At the PBEsol level, MnTe (P63/mmc) (-1% biaxial strain in the (0001) plane) shows a mean atomic volume of 21 A^3/atom. Measurements on unstrained MnTe (P63/mmc) find a volume of 24.89 Å³/atom (diffraction).
According to r2SCAN+rVV10, NiZn₂Al₆ (P6̄2m, no. 189) has a mean atomic volume of 15 A^3/atom.